formula & method & cell volume V [Å³] \\
\hline
Ba3LiRu2O9 (P63/mmc, Z = 2, 293 K, diffraction) & experiment & 409.6 \\
Te (P3121, 3 atoms per cell, 298 K) & experiment & 101.7 \\